| formula | space group | system | functional | remark | ΔEf [eV atom⁻¹] | observed |
|---|---|---|---|---|---|---|
| La3Al3TlSn2 | Cm | - | r2SCAN meta-GGA | - | -0.62 | - |
| cubic MnPa6Br15 | Im-3m, No. 229 | - | r2SCAN+U+rVV10 | - | -1.34 | - |
| rhombohedral HgZn4STe4 | R3m, No. 160 | - | DFT (PBEsol) | - | -0.37 | - |
| orthorhombic AgNiPdO4 | Imma, No. 74 | - | r2SCAN+U | - | -0.67 | - |
| trigonal Mg2Al2Se3S2 | P-3m1, No. 164 | - | r2SCAN+rVV10 | - | -1.32 | - |
| orthorhombic ThNiGe2 | Cmcm, No. 63 | - | r2SCAN meta-GGA | - | -0.76 | - |
| WxHf1−xSe2 (x = 0.75) | P63/mmc, No. 194 | randomly substituted solid solution | r2SCAN+rVV10 | - | -0.73 | - |
| B2 HfRu | Pm-3m, No. 221 | - | B3LYP | - | -1.04 | formation enthalpy = -0.9514 eV/atom (calorimetry) |
| orthorhombic Ti5Sn2P2 | Cmce, No. 64 | - | r2SCAN meta-GGA | - | -0.83 | - |
| cubic HfPdCuIn | F-43m, No. 216 | - | r2SCAN meta-GGA | - | -0.49 | - |
| orthorhombic Y3Rh2Sn3 | Cmcm, No. 63 | - | r2SCAN meta-GGA | - | -0.92 | - |
| cubic FeCoPt6 | Fm-3m, No. 225 | SL with (m, n) = (1, 1) | HSE06 hybrid DFT | doubtful: it includes the strain energy of another functional's geometry | -0.42 | - |